compound  symmetry  case  functional  remark  formation energy from the elements [eV/atom]  experiment
Ca<sub>3</sub>CdS<sub>4</sub>  P4/mmm  -  r2SCAN  -  -2.01  -
Cd<sub>3</sub>Se<sub>2</sub>S  Cc  -  HSE06  -  -0.76  -
Ag<sub>2</sub>GeTe<sub>3</sub>  Cmc2<sub>1</sub>  -  PBEsol  -  -0.01  -
BaSiTe<sub>3</sub>  C2/m  -  PET-OMat-S (machine-learned potential)  -  -0.73  -
SrHg<sub>2</sub>In  Cmcm  -  r2SCAN+rVV10  -  -0.44  -
Gd3Ga5O12  Ia-3d  -  r2SCAN  -  -2.77  -
Hf<sub>5</sub>MoIr<sub>4</sub>  P4/mmm  -  vdW-DF-cx  -  -0.79  -
As<sub>2</sub>O<sub>2</sub>Te  I4/mmm  -  r2SCAN  -  -0.31  -
AcFeCoSi<sub>2</sub>  I-4m2  -  r2SCAN  -  -0.46  -
CuTa4S8  P-1  -  r2SCAN+rVV10  -  -1.16  -
Mo<sub>3</sub>NiGe<sub>4</sub>  R3  -  PBEsol  -  -0.17  -
ZrVGa  P4/nmm  -  HSE06  -  -0.45  -
Zr3Nb4Zn2  I4/mmm  -  r2SCAN  -  -0.13  -
Na<sub>5</sub>Cu<sub>3</sub>Ti<sub>4</sub>O<sub>12</sub>  C2/m  -  r2SCAN  -  -2.39  -
W<sub>2</sub>TaAl<sub>3</sub>  Cmmm  -  HSE06  -  -0.08  -
ordered Hf<sub>0.75</sub>Zr<sub>0.25</sub>O<sub>2</sub>  P1  -  BEEF-vdW  -  -3.57  -
Ga<sub>2</sub>Ti<sub>5</sub>N<sub>3</sub>  R-3m  -  r2SCAN  -  -1.44  -
ScPdP  P-62m  -  r2SCAN  -  -1.32  -
IrGe  Pnma  -  PBEsol  -  -0.32  formation enthalpy = -66.2 kJ/mol (by direct synthesis calorimetry)
In<sub>2</sub>GeSe<sub>5</sub>  Pnma  -  r2SCAN+rVV10  -  -0.41  -
Ca2AuZn  Amm2  -  r2SCAN  -  -0.56  -
K<sub>2</sub>BeS<sub>2</sub>  Ibam  -  r2SCAN  -  -1.34  -
ordered PbHf<sub>0.5</sub>Ti<sub>0.5</sub>Se<sub>3</sub>  P-1  -  AM05  doubtful: it includes the strain energy of another functional's geometry  -0.82  -
C<sub>15</sub>H<sub>17</sub>NO<sub>2</sub>S  P-1  -  r2SCAN+rVV10  -  -0.15  -
LiSrBO<sub>3</sub>  P2<sub>1</sub>/c  -  BEEF-vdW  -  -2.70  -
SrZn2N2  P-3m1  -  r2SCAN  -  -0.43  -
ScHf<sub>2</sub>N<sub>3</sub>  P-3m1  -  r2SCAN  -  -2.06  -
BaMn<sub>2</sub>Ge<sub>2</sub>  I4/mmm  -  r2SCAN  -  -0.49  -
Rb8Ta6O19  I4/m  -  r2SCAN  -  -2.76  -
monoclinic W<sub>18</sub>O<sub>49</sub>  -  -  HSE06  -  -2.09  formation enthalpy = -13800 kJ/mol (monoclinic)
RhMn<sub>0.75</sub>In<sub>0.25</sub>  Pm-3m  statistically disordered mixed crystal  r2SCAN  -  -0.45  -
TiMn<sub>7</sub>Ge<sub>4</sub>  C2/m  -  PBEsol  -  -0.16  -